DFT results

Crystal & Space group & Case & Method & Remark & Result & experimental value \\
\hline
CsAuBrCl₂ & I4/mmm & - & r2SCAN+rVV10 & - & formation enthalpy -1.21 eV/atom & - \\
In₅N₂P₃ & Cm & - & PBEsol & doubtful: it relaxed to a cell whose proportions differ from the given one's by over 8% & volume per atom 21.2 Å^3/atom & - \\
BeZnS2 & P3m1 & +1.5% biaxial strain in the (0001) plane & PBE & - & calculated Eg 3.09 eV & - \\
Heusler ScNi₂Ga & - & - & PBEsol, at 300 K with vibrations & - & vibrationally corrected PBEsol equilibrium volume at 300 K 13.41 Å^3/atom & volume 13.67 Å³/atom (diffraction) \\
KCu₃Te₂ & C2/m & - & r2SCAN & - & volume per atom 23.4 Å^3/atom & volume 23.66 Å³/atom (diffraction) \\
W₃Mn₃C & P4/mmm & - & r2SCAN & - & crystal density 13.40 g/cm3; ΔE vs. competing phases 202 meV/atom; cohesive energy per atom 5.74 eV/atom; electronic density of states at the Fermi level N(EF) 0.60 per eV per atom & - \\
epsilon-titanium hydride & - & - & PBEsol & - & volume per atom 7.0 Å^3/atom & volume 7.25 Å³/atom (diffraction) \\
Y₂TlGe₂ & P4/mbm & - & r2SCAN & - & volume per atom 23.5 Å^3/atom & - \\
TiAgPt₂ & P-6m2 & - & r2SCAN & - & Debye temperature from elastic wave velocities 238.4 K & - \\
NbOBrI & C2 & two-dimensional structure, 2 monolayers & PBE+D3(BJ) & - & cleavage energy Ecl 0.28 J/m^2 & - \\
LiMnVO₄ & I2₁2₁2₁ & - & r2SCAN+U & - & maximum local moment m_max 4.02 Bohr magnetons; saturation magnetisation μ_0M_s 0.00 T; energy of the lowest non-ferromagnetic order relative to the ferromagnetic state -4 meV per magnetic atom & - \\
NaHg4As3 & R-3m & - & r2SCAN & - & crystal density 8.37 g/cm3; ΔE vs. competing phases 122 meV/atom; cohesive energy per atom 1.47 eV/atom; electronic density of states at the Fermi level N(EF) 0.13 per eV per atom & - \\
TlAg₂AlSe₄ & I-4 & - & r2SCAN+rVV10 & - & phonon-renormalised electron mass (Fröhlich polaron) 0.081 m0; dimensionless Fröhlich parameter α (electrons) 0.24; electron Fröhlich polaron binding energy E_pol 4.7 meV; average LO phonon energy 20 meV; static dielectric constant used in the polaron calculation 13.6 & - \\
Sc₂GaO₃(BO₃) & C2/m & - & PBEsol & - & crystal density 3.98 g/cm3 & - \\
RhAsTe & Pca2₁ & - & r2SCAN+rVV10 & - & calculated Eg 0.61 eV & - \\
Ca₁₂Ni₆Ga & Im-3 & - & r2SCAN & - & formation enthalpy -0.06 eV/atom & - \\
Cu₂STe & P4mm & two-dimensional structure, 2 monolayers & PBE+D3 & - & cleavage energy Ecl 0.81 J/m^2 & - \\
GeC (germanium carbide) & R-3m & +1.2% axial strain in the [0001] direction & PBEsol & - & conduction-band effective mass 0.29 m0 & - \\
U(BO3)2 & C2/m & - & r2SCAN+rVV10 & - & volume per atom 13.7 Å^3/atom & U(BO3)2 (C2): volume 12.88 Å³/atom (296 K, diffraction) \\
AgBi₂VO₆ & Cm & - & r2SCAN & - & bulk modulus B 71 GPa & - \\
B2 ScCu & Pm-3m & - & PBEsol & - & electron-phonon coupling constant λ 0.410; electron mean free path λ (300 K) 4.722 nm & - \\
Cu₂Sb (dicopper antimonide) & P4/nmm & - & PBEsol & - & bulk modulus B 110 GPa & - \\
ScZrN2 & P4/mmm & - & r2SCAN & metallic, and in good metals electrons carry most of the heat & Wiedemann–Franz estimate of κe at T = 300 K 68.00 W m⁻¹ K⁻¹; Debye average elastic wave velocity (vm) 6.13 km/s; highest acoustic velocity v_max over all propagation directions 9.34 km/s; speed of the slowest acoustic mode in its slowest direction 5.37 km/s; characteristic acoustic impedance of the polycrystalline material 53.0 MRayl; Cahill–Watson–Pohl κL,min at T = 300 K 1.52 W m⁻¹ K⁻¹ & - \\
GeH2Br2 & P1 & - & r2SCAN+D4 & - & position of the strongest infrared absorption line 800 1/cm; integrated intensity of the strongest infrared band 200 km/mol per formula unit; total integrated infrared absorption intensity per unit volume 6.40 km/mol per Å³; fraction of the total IR intensity in the strongest line 26 %; frequency of the highest optical mode at q = 0 neglecting LO–TO splitting 2203 1/cm & - \\